Calculated properties

PBEsol+D3(BJ) predicts that N2 Si1 Zn1 (R3m) has a reciprocal of the direction-averaged inverse hole effective mass of 0.570 m_e.

PBE gives CsTlF3 (cesium thallium fluoride) (Fm-3m) a density of 5.64 g/cm³, an energy above the lowest-energy combination of other phases of -31 meV per atom and a cohesive energy of 3.48 eV/atom.

r2SCAN+rVV10, with polar phonons by Feynman's polaron gives ZnGa2Se4 (zinc gallium selenide) (P-42m) a mp* (large electron polaron) of 0.178 m_e.

PBEsol gives Ge2 Si2 Ta1 W1 (P4mm) a volume of 14.6 A^3/atom.

r2SCAN+rVV10 predicts that Rb2WS4 (rubidium tungsten sulfide) (Pnma) has a density of 3.85 g/cm³, an energy above the lowest-energy combination of other phases of -117 meV per atom and a cohesive energy of 4.36 eV/atom.

r2SCAN, from the optical spectrum gives KBaNb2O6 (Fm-3m) a Drude plasma frequency of 3.83 eV.

r2SCAN predicts that WRe intermetallic (Pm-3m) has a bulk resistivity at room temperature of 19.0 μΩ-cm.

PBE predicts that Ca3PbN (calcium lead nitride) (Pm-3m) has a density of 4.72 g/cm³, a cohesive energy of 3.54 eV/atom and a N(EF) of 0.86 per eV per atom.

r2SCAN+rVV10 predicts that Cl5 Cs2 O1 Rh1 (Cmcm) has a formation energy from the elements of -1.46 eV/atom.

r2SCAN+rVV10, from the optical spectrum predicts that ordered Rb0.5K0.5Au2 (Cmcm) has a Drude plasma frequency of 4.53 eV.

HSE06 gives CaThAs2 (calcium thorium arsenide) (R-3m) a calculated E_gap of 0.69 eV.

r2SCAN gives elpasolite Rb2NaYF6 (Fm-3m) a calculated lowest direct bandgap of 7.60 eV.

PBE, for the best-conducting or the mean polarisation gives cubic antiperovskite Sr3PbN (wavelength: 633, thickness: 10) a lowest plasmon energy (best-conducting or mean polarization) of 1.56 eV.

Measurements on unstrained Sn (I41/amd) find a volume of 27.06 Å³/atom (298 K, diffraction). GFN1-xTB (tight binding) predicts that β-Sn (I4_1/amd) (ε_biax = -2.4% in the (001) plane) has a volume of 21.3 A^3/atom.

r2SCAN+rVV10 predicts that CaPtP (calcium platinum phosphide) (P6_3/mmc) has a density of 7.48 g/cm³, an energy above the lowest-energy combination of other phases of 31 meV per atom, a cohesive energy of 5.20 eV/atom and a N(EF) of 0.47 per eV per atom.

r2SCAN+rVV10 predicts that Sr3Zn3Sb4 (strontium zinc antimonide) (I-43d) has a frequency of the softest optical mode at the Brillouin-zone center of 53 cm^-1 and a maximum zone-center phonon frequency with LO-TO splitting of 180 cm^-1.

r2SCAN+rVV10 gives Cs2Pt3Se4 (cesium platinum selenide) (Fmmm) a volume of 28.5 A^3/atom.

r2SCAN gives LaPd2Al3 intermetallic (P6/mmm) an electrical resistivity of a square nanowire 8 nm wide at 300 K (r2SCAN) of 26.7 μΩ-cm.

r2SCAN gives W2TcAlSi5 (tungsten technetium aluminum silicide) (P4/nmm) a density of 8.71 g/cm³, an energy above the lowest-energy combination of other phases of 3 meV per atom, a cohesive energy of 5.89 eV/atom and a N(EF) of 0.06 per eV per atom.

DD-r2SCANH with spin-orbit coupling gives Cu1 Hg1 P1 S4 (Pna2_1) a calculated E_gap of 2.31 eV.

r2SCAN predicts that Sn substituting for Mo (site 1 of 2) in ordered Mo0.5W0.5N (P-6m2) (11.1% Sn doping) has a density of electronic states g(E) within roughly 0.4 eV on either side of the Fermi level of 0.395 states/eV per atom.

HSEsol gives Cs3Au3Sb2 (cesium gold antimonide) (R-3m) a volume of 36.0 A^3/atom.

a switching path predicts that Br2 I4 Pb3 (R-3m) has an intrinsic coercive field of 0.0 MV/cm.

r2SCAN+rVV10 gives Li1 Mo2 N1 S3 (Pm) a formation energy from the elements of -0.96 eV/atom.